Calculated properties

Within r2SCAN, hexagonal AgAuO₄Y₂ in P-6m2, #187 is found to have a formation energy of -2.5 eV per atom. Within r2SCAN, monoclinic NiS₄Y₅ in C2/m, #12 is found to have a formation energy of -1.9 eV per atom. Within r2SCAN, orthorhombic Au₅Y₂Zn₅ in Pmmm, #47 is found to have a formation energy of -0.5 eV per atom. Within r2SCAN, monoclinic CuNiO₃ in P2₁/m, #11 is found to have a formation energy of -0.7 eV per atom. rhombohedral HgP₂ in R3m, #160 was studied in r²SCAN+rVV10, where its formation energy equals 0.0 eV per atom. orthorhombic AlIr₆Li₅ in Immm, #71 was studied in PET-OMat-S (machine-learned potential), where its formation energy equals -0.1 eV per atom. monoclinic Ba₆P₃Sb in P2₁/m, #11 was studied in r²SCAN+rVV10, where its formation energy equals -1.3 eV per atom. Within LDA, triclinic AlGa₃S₂SeTe in P1, #1 (P1 configuration, 0% heteroatomic pairs) (remark: doubtful: it includes the strain energy of another functional's geometry) is found to have a formation energy of -0.6 eV per atom. tetragonal GeSb₂Te₄ in I-4m2, #119 was studied in PBEsol, where its formation energy equals 0.0 eV per atom. Experimentally, GeSb2Te4 (layered tetradymite-like, R-3m) has a formation enthalpy of -79.14 kJ/mol, or -0.1172 eV/atom (298 K, silver-saturated, extrapolated from 455-505 K, EMF of galvanic cells). Within r2SCAN, LaBiO4 in P21/c is found to have a formation energy of -2.1 eV per atom. monoclinic BaBi₂O₆ in C2/c, #15 was studied in N12 (remark: doubtful: it includes the strain energy of another functional's geometry), where its formation energy equals -1.4 eV per atom. Within r²SCAN+rVV10, monoclinic AgHgSbSe₂ in P2₁/m, #11 is found to have a formation energy of -0.1 eV per atom. monoclinic C₄H₁₄Na₂O₉S₄ in Pc, #7 was studied in r²SCAN+rVV10, where its formation energy equals -0.9 eV per atom. monoclinic CdMg₂Te₃ in Cc, #9 was studied in HSEsol, where its formation energy equals -0.9 eV per atom. Within HSE06, NaCa2Br5 in Cmcm is found to have a formation energy of -2.1 eV per atom. Within r2SCAN, trigonal F₆MoSb in P3, #143 (remark: not the ground state; doubtful: it includes the strain energy of another functional's geometry) is found to have a formation energy of -2.5 eV per atom. Within r2SCAN, cubic FeGeIr₂ in Fm-3m, #225 is found to have a formation energy of -0.1 eV per atom. CsPb2TiCl8 in P-1 was studied in r²SCAN+U+rVV10, where its formation energy equals -1.7 eV per atom. Within RPA, tetragonal Mo₅Si₃ (single point on the r2SCAN geometry) is found to have a formation energy of -0.4 eV per atom. Measurements on it find a formation enthalpy of -0.3959 eV/atom (298 K, direct synthesis calorimetry). BaSrMgP2 in Cmc21 was studied in r²SCAN+rVV10, where its formation energy equals -1.2 eV per atom. Ge3As4 in I-43d was studied in r2SCAN, where its formation energy equals 0.2 eV per atom. Within PBEsol, orthorhombic AgPSe in Pnma, #62 is found to have a formation energy of 0.0 eV per atom. Within r²SCAN+rVV10, tetragonal Ag₂GeNiS₄ in I-4, #82 (remark: doubtful: it includes the strain energy of another functional's geometry) is found to have a formation energy of -0.4 eV per atom. hexagonal CsIrS₂ in P6₃/mmc, #194 was studied in r2SCAN, where its formation energy equals -0.8 eV per atom. orthorhombic O₅RhScSr₂ in Cmc2₁, #36 was studied in r2SCAN, where its formation energy equals -2.6 eV per atom. Within r2SCAN, tetragonal BeK₂SnTe₄ in I-42m, #121 is found to have a formation energy of -0.7 eV per atom. Within rVV10, trigonal Bi₄O₇Sn in P-3m1, #164 is found to have a formation energy of -1.1 eV per atom. Within PET-MAD-S 1.6 (machine-learned potential), tetragonal CdP₂Pb in I-42d, #122 is found to have a formation energy of 0.0 eV per atom. trigonal As₂SnTi in P-3m1, #164 (ISPIN = 1) was studied in r²SCAN+rVV10, where its formation energy equals -0.5 eV per atom. Within r²SCAN-L, trigonal NbPt₂SSe₅ in P3m1, #156 (remark: doubtful: it includes the strain energy of another functional's geometry) is found to have a formation energy of -0.6 eV per atom. Within r2SCAN, monoclinic Ca₆S₂SeTe₃ in C2, #5 (remark: doubtful: it includes the strain energy of another functional's geometry) is found to have a formation energy of -2.1 eV per atom. tetragonal Ba₂CaCr₂O₆ in I4/mmm, #139 was studied in r²SCAN+U, where its formation energy equals -2.7 eV per atom.